Simulation summary

In experiments on unstrained Mg2Si (Fm-3m), the volume is 21.22 Å³/atom (diffraction). Calculations on Mg2Si (space group Fm-3m) (+3% uniaxial strain along [001]) with PBEsol yield a volume of 22 Å³/atom.

Experimentally, Cd3 Cs2 Te4 (phase not stated) has a density of 5.54 g/cm³. With r2SCAN, we obtain for orthorhombic Cd3 Cs2 Te4 (space group Ibam, orthorhombic) a density of 5.21 g/cm³, an energy above competing phases of -26 meV/atom and a cohesive energy of 2.41 eV/atom.

Calculations on monoclinic K2 S3 Sb1 Tl1 (space group Cm, monoclinic) with at 0 K, r2SCAN+rVV10 yield a largest clamped Pockels coefficient r of 7.66 pm/V, a clamped n³r in the best direction of 87.0 pm/V and a largest clamped n³r over the permittivity along the field of 8.78 pm/V.

Calculations on monoclinic Cl2 I4 Pt1 Tl2 (space group P21/c, monoclinic) with r2SCAN+rVV10 yield a density of 6.66 g/cm³, an energy above competing phases of 13 meV/atom and a cohesive energy of 2.78 eV/atom.

Calculations on trigonal Cu1 Ge1 H1 La1 (space group P-3m1, trigonal) with r2SCAN yield a volume of 17 Å³/atom.

Calculations on trigonal Ag2 Mn1 O6 Te1 (space group P-31c, trigonal) with PBE yield a largest atomic moment of 2.37 μB, a magnetisation of 0.00 T and a lead of parallel spins over the best other order of -9 meV per magnetic atom.

With r2SCAN, we obtain for the (10-12) surface of ScAgSn (space group P63mc) a surface energy of 1.1 J/m2.

Calculations on triclinic Ac2 O9 Zr3 (space group P-1, triclinic) with r2SCAN yield a volume of 14 Å³/atom.

Calculations on vacancy-ordered double perovskite cesium tin(IV) chloride (space group Fm-3m, cubic) (+1% (001) biaxial strain) with PBEsol yield a lowest optical phonon at the zone centre (negative if imaginary) of 43.37 cm⁻¹.

Calculations on PbSb2O6-type calcium metaantimonate (space group P-31m, trigonal) with PBEsol yield a hole mass (harmonic mean over directions) of 3.243 m_e.

With r2SCAN+rVV10, we obtain for BaMgHgP (space group P4/nmm) a width of the hyperbolic range of photon energy of 0.07 eV, a chroma C* of 9, a lightness L* of 66, a redness a* of -5, a yellowness b* of 8 and a least plasma energy over polarisations of 0.86 eV.

Calculations on LaGdCoAlO6 (space group P-1) with r2SCAN+U yield a volume of 11 Å³/atom.

Calculations on hexagonal N2 V1 W1 (space group P-6m2, hexagonal) with rVV10 yield a formation energy of -0.7 eV/atom.

With PBE, we obtain for L10 NiCu (remark: doubtful) a density of states within about 0.2 eV of the Fermi level of 1.142 states/eV per atom.

With r2SCAN, we obtain for monoclinic As2 Ca1 Sr2 (space group P21/m, monoclinic) a net magnetic moment of 0.0 μB/atom.

When unstrained Ag1 Zr2 (I4/mmm) is measured, the volume is 21.08 Å³/atom (diffraction). Calculations on tetragonal Ag1 Zr2 (space group I4/mmm, tetragonal) (+0.75% (001) biaxial strain) with PET-OMat-S (machine-learned potential) yield a volume of 22 Å³/atom.

With r2SCAN, we obtain for LiYSe2 (space group I41/amd) a density of 4.51 g/cm³, an energy above competing phases of 15 meV/atom and a cohesive energy of 4.63 eV/atom.

With PET-MAD-S 1.6 (machine-learned potential), we obtain for TiPtAl2 (space group P3m1) a shear modulus (Hill average) of 55.06 GPa, a Young's modulus (Hill average) of 144.2 GPa, an elastic constant C11 of 178.8 GPa, an elastic constant C12 of 92.77 GPa, an elastic constant C13 of 79.83 GPa and an elastic constant C33 of 293.6 GPa.

With r2SCAN, we obtain for TiFeH4 (space group Cmcm) a volume of 6 Å³/atom.

With HSE06, we obtain for triclinic Cu1 I1 Mo3 Te3 (space group P-1, triclinic) a theoretical least direct gap of 1.53 eV.

Calculations on marcasite iron(II) disulfide (space group Pnnm, orthorhombic) (-1% (001) biaxial strain) with HSE06 yield a theoretical band gap of 2.2 eV.

Calculations on HfMoO4(TeO3) (space group P1) with r2SCAN+D4 yield a formation energy of -2.3 eV/atom.

Calculations on trigonal H2 O1 Y2 (space group P-3m1, trigonal) with r2SCAN yield a phonon-limited resistivity at 300 K of 17 μΩ cm.

With PBE, we obtain for TiNBr (space group Pmmn) a density of 3.71 g/cm³, an energy above competing phases of -15 meV/atom and a cohesive energy of 5.37 eV/atom.

Calculations on tetragonal C2 Hf1 Nb1 (space group P4/mmm, tetragonal) (superlattice with a 1 + 1 repeat) with PBEsol yield a bulk modulus of 285 GPa.

With PBE, we obtain for NaScIn2F6 (space group Fm-3m) a density of 4.10 g/cm³, an energy above competing phases of 26 meV/atom and a cohesive energy of 4.47 eV/atom.

With revPBE, we obtain for tetragonal Co1 Cu1 Mo1 Ni1 (space group I-4m2, tetragonal) a density of states within about 0.2 eV of the Fermi level of 0.765 states/eV per atom and a mean Fermi velocity of 2.873 10⁵ m/s.

With HSE06@PBE, we obtain for monoclinic O6 Pt1 S1 Sr2 (space group C2/m, monoclinic) a theoretical band gap of 3.8 eV.

With r2SCAN, we obtain for tetragonal Cl2 Cr1 Rb1 (space group P4/mmm, tetragonal) a net magnetic moment of 0.0 μB/atom.

Calculations on L12 PdCu3 (space group Pm-3m) with optB86b-vdW (remark: doubtful) yield a mean Fermi velocity of 6.893 10⁵ m/s.

Experimentally, TaON (C2/m) has a smallest direct gap of 2.59 eV (powder, optical). Calculations on TaON (space group C2/m) with HSE06 yield a theoretical least direct gap of 3.66 eV.

With r2SCAN+U, we obtain for monoclinic Cu1 F4 Mn1 (space group C2/m, monoclinic) a theoretical least direct gap of 0.95 eV.